Computed values

TlSbCl4 (space group P21/c) | r2SCAN+rVV10 | hull distance: 6 meV per atom | cohesive energy: 2.88 eV atom⁻¹ | density ρ: 4.60 g/cm^3 | formation energy with SOC: -1.110 eV atom⁻¹
BaCu8P4 (space group I4/m, No. 87) | r2SCAN meta-GGA | EFG Vzz (Ba): 7.68 ×10²¹ V/m² | barium electric field gradient (EFG) asymmetry parameter: 0.00 | Ba quadrupolar coupling magnitude: 43.8 MHz | highest nuclear quadrupole resonance frequency of barium: 21.9 MHz | EFG Vzz (P): -1.47 ×10²¹ V/m² | phosphorus electric field gradient (EFG) asymmetry parameter: 0.68
SnSi4C5 (space group Cm, No. 8), Sn(i)^{0}, 30-atom cell, chemical potentials of the pure elements | r2SCAN meta-GGA | formation enthalpy: 13.24 eV
Rb2VSeS2 (space group C2/m) | r2SCAN+rVV10 | hull distance: 3 meV per atom | cohesive energy: 3.93 eV atom⁻¹ | density ρ: 3.31 g/cm^3
LaScAg2 (space group P4/mmm, No. 123) | r2SCAN meta-GGA | n(Ag 4d) per atom summed over filled states: 9.7 | barycentre of the filled part of the Ag 4d band referenced to the Fermi energy: -5.21 eV
InGa6P7 (space group I-4m2, No. 119) | GGA-PBEsol | lowest optical phonon frequency at Γ (imaginary shown as negative): 53.51 cm^-1 | orientationally averaged electronic relative permittivity εr,∞: 10.79 | lattice thermal conductivity at 300 K, averaged over x, y and z: 45.37 W/m-K | basal-plane (⊥ c) lattice thermal conductivity at T = 300 K: 54.35 W/m-K | κl,avg (300 K, no isotope scattering): 48.07 W/m-K | directionally averaged long-wavelength refractive index: 3.285
C10H18FNO3 (space group P2_1, No. 4) | HSE06 hybrid DFT | calculated bandgap energy: 6.54 eV
wolframite-type magnesium tungstate | r2SCAN+rVV10 | cell volume per atom: 10.8 Å3/atom; vs experiment: volume 10.98 Å³/atom (diffraction)